Computed values

formula  space group  system  functional  remark  result  experimental value
HgCd₂S₃  P1  Bi_Hg, substituted fraction x = 1/6  DFT-HSE06  -  calculated largest gap near EF 1.580 eV; calculated energy gap between occupied and unoccupied states 0.000 eV  -
AlVSc₂O₆  R3  Ge_Al, substituted fraction x = 1/4  HSEsol  doubtful  calculated largest gap near EF 1.617 eV  -
Hg₂Cd₂MgS₅  I4̄m2  -  N12  -  calculated largest gap near EF 0.973 eV; calculated energy gap between occupied and unoccupied states 0.973 eV  -
α-As2Te3  C2/m  Lu substituting for Te (site 3 of 3), 1 in 18  HSE06+D3(BJ)  -  calculated largest gap near EF 0.740 eV; calculated energy gap between occupied and unoccupied states 0.000 eV  undoped As2Te3 (C2/m): band gap 1.0 eV (298 K)
defect stannite zinc gallium selenide  -  Ge_Ga, substituted fraction x = 1/10  optB88-vdW  doubtful: the moment doesn't fit the electron count, so bands are partly filled on this k-mesh  calculated largest gap near EF 0.647 eV; calculated energy gap between occupied and unoccupied states 0.000 eV  undoped ZnGa2Se4 (defective stannite, I-42m): band gap 2.32 eV (single crystal, 298 K, optical absorption)
CdAs₂ (cadmium diarsenide)  I4₁22  Ru_Cd, substituted fraction x = 1/8  DD-RSH-CAM  -  calculated largest gap near EF 0.552 eV; calculated energy gap between occupied and unoccupied states 0.552 eV; net spin magnetisation per cell 2 Bohr magnetons; maximum site-projected spin moment 1.653 Bohr magnetons  undoped CdAs2 (I4122): band gap 1.0 eV (approximate value, crystalline)
ScIn2Ga2N5  R3m  neutral O interstitial, 30-atom cell  DFT-HSE06  -  calculated largest gap near EF 1.851 eV; calculated energy gap between occupied and unoccupied states 1.851 eV  -
SrAg6F8  R-3  -  DFT-PBEsol  doubtful: it relaxed to a cell whose proportions differ from the given one's by over 8%  calculated largest gap near EF 0.664 eV; calculated energy gap between occupied and unoccupied states 0.664 eV  -
Zn₅CdO₆  C2/m  V_Zn[0] (site 3 of 3), calculated in a cell of 24 atoms  DFT-HSE06  -  calculated largest gap near EF 1.841 eV; calculated energy gap between occupied and unoccupied states 0.000 eV; net spin magnetisation per cell 2 Bohr magnetons; maximum site-projected spin moment 0.182 Bohr magnetons  -
tetragonal barium tungstate  -  V_W[0], calculated in a cell of 24 atoms  DFT-r2SCAN  -  calculated largest gap near EF 2.153 eV; calculated energy gap between occupied and unoccupied states 2.153 eV  -
As₂OS₂  P1  Asᵢ[0], calculated in a cell of 30 atoms  DFT (LDA)  -  calculated largest gap near EF 0.674 eV; calculated energy gap between occupied and unoccupied states 0.000 eV  -
Zn₃Cd₂MgSe₆  P3m1  -  DFT-r2SCAN  -  calculated largest gap near EF 1.473 eV; calculated energy gap between occupied and unoccupied states 1.473 eV  -
FrAsH  C2/m  V_Fr[0], calculated in a cell of 36 atoms  MS1  -  calculated largest gap near EF 0.921 eV; calculated energy gap between occupied and unoccupied states 0.000 eV  -
SnRhS  P1̄  Se_S, substituted fraction x = 1/12  DFT-HSE06  -  calculated largest gap near EF 0.523 eV; calculated energy gap between occupied and unoccupied states 0.523 eV  -
NiCl₂ (nickel(II) chloride)  P6₃mc  -  vdW-DF2  -  calculated largest gap near EF 1.070 eV; calculated energy gap between occupied and unoccupied states 1.070 eV  NiCl2 (R-3m): band gap 4.7 eV
Ag2InBSe4  I-4  -  DD-RSH-CAM  -  calculated largest gap near EF 1.753 eV; calculated energy gap between occupied and unoccupied states 1.753 eV  -